MnCoZn4 in P4/mmm, -3% uniaxial strain along [100] by DFT-PBEsol → lattice parameter c 10.32 Å, ρ_calc 8.305 g/cc, nearest-neighbor distance averaged over all atoms 2.514 Å, min. Mn–1NN distance 2.574 Å, distance from Mn to its farthest first-shell neighbor 2.724 Å, average transverse strain 1.371 %
CaAgBi in P63mc, Li on Ca's site by hybrid DFT (HSE06) → ε(0/1−) − E_v 0.00 eV, E_c − ε(0/1−) 0.13 eV
SrPdH4 in Immm by PET-OMAD-S (machine-learned potential) → formation energy per atom -0.42 eV atom⁻¹
chalcopyrite CuBS2 by PET-MAD-S 1.6 (machine-learned potential) → mean atomic volume 14.1 Å^3/atom
α-MoO3 in Pnma by hybrid DFT (HSE06) → computed lowest direct bandgap 4.24 eV, computed band gap with SOC 3.28 eV [experiment: band gap 2.9 eV (direct); MoO3 (orthorhombic alpha-MoO3, Pnma): smallest direct gap 3.2 eV (nanostructure, diffuse reflectance spectroscopy)]
Bi2WO6 in Aea2, -2.25% uniaxial strain along [010], other dimensions held by DFT (r2SCAN) → lowest zone-centre optic mode frequency (negative when imaginary) -50.75 cm^-1, mean electronic dielectric constant ε_∞ 5.738, n_avg (long-wavelength limit, mean over directions) 2.395
amorphous Hf0.5Ti0.5O1.45N0.36/GaN by dielectric-dependent PBE0 (remark: a learned potential made the glass) → computed insulator band gap 4.006 eV
Cd5SeS4 in R3m by r²SCAN+rVV10 shifted to the HSE06 gap → computed energy difference ΔE (absorption onset minus band gap) 0.09 eV, photon energy at which the direct absorption coefficient reaches 10 μm⁻¹ 3.26 eV, α_dir(589 nm) 2.7 per μm, ideal PCE at 0.5 μm absorber thickness (direct transitions only) 24.8 %
VMnNiPt in Pmmm by DFT (r2SCAN) → imaginary dielectric function ε_2 (interband only) at 3 eV 23, imaginary dielectric function ε_2 (interband only) at 5 eV 6.7
LaCu2Si2 in I4/mmm by DFT (r2SCAN) → one-dimensional rms displacement of La atoms at 0 K 0.033 Å, one-dimensional rms displacement of Cu atoms at 0 K 0.046 Å, one-dimensional rms displacement of Si atoms at 0 K 0.049 Å
ordered BeSiAs1.5P0.5 in C2 by DFT (r2SCAN) → average Bader volume of Be 2.5 Å^3, average Bader volume of Si 11.8 Å^3, average Bader volume of As 29.6 Å^3, average Bader volume of P 29.2 Å^3
C15H15BrO3 in P21 by r²SCAN+rVV10 → mean atomic volume 9.9 Å^3/atom